Computed values

When SrTiN2(001) (P4/nmm) grown on GaP(100) (F-43m) is calculated with r2SCAN+rVV10, the work of separation (WoS) is 1.39 J/m², the shortest nearest-neighbor distance across the interface is 1.95 Å and the interfacial dipole energy is -2.75 eV. We ran DFT-r2SCAN on NaLa3GeS7 in P6_3 and found that its E_form is -1.90 eV per atom. We ran DFT-PBEsol on sodium indate in P6_3/mmc and found that its lowest q = 0 optical phonon frequency ν_opt (minus sign if imaginary) is 42.47 cm-1, its direction-averaged optical dielectric constant is 3.950 and its isotropically averaged refractive index n(λ → ∞) is 1.988. When sodium aluminum fluoride in Immm is calculated with DFT-r2SCAN, the energy spacing of the two uppermost valence bands is 0.00 eV. When ScIn2AlN4 in Cmmm is calculated with DFT-PBEsol (remark: doubtful), the direction-averaged optical dielectric constant is 8.662 and the isotropically averaged refractive index n(λ → ∞) is 2.943. When Fe4O5 in Cmcm is calculated with revPBE+D3 (remark: D3 may have made this false; in its own antiferromagnetic order), the magnetization M is 0.00 μB/atom. We ran DFT-r2SCAN on Mo2CrB6 in R-3m and found that its E_form is -0.42 eV per atom. When NaCl-type gallium(II) telluride (uniaxially strained by -3% along [111]) is calculated with DFT-r2SCAN (remark: without LO-TO splitting), the highest-frequency Γ mode without LO–TO splitting is 85 cm-1. When unstrained GaTe (monoclinic layered, C2/m) is measured, the highest zone-centre phonon is 280 cm⁻¹ (300 K, Raman spectroscopy). When ScNbO3 in R-3 is calculated with DFT-r2SCAN (remark: the magnetic order is undecided), the maximum atomic magnetic moment μ_max is 0.12 μ_B and the magnetization is 0.06 T. We ran r2SCAN+rVV10 on PdHg(111) (P4/mmm) grown on ZnAl2Te4(100) (I-4) and found that its shortest nearest-neighbor distance across the interface is 2.44 Å and its interfacial dipole energy is -0.674 eV. We ran r2SCAN + SOC on C16H15NO2S in P-1 and found that its spin-orbit-induced spin splitting in the valence band is 0.00 meV, its α (VB spin splitting) is 0.00 eV Å, its spin-orbit-induced spin splitting in the conduction band is 0.00 meV and its conduction-band spin-splitting constant α is 0.00 eV Å. We ran DFT (LDA) on LiPtGa2 in Fm-3m and found that its E_form is -0.66 eV per atom.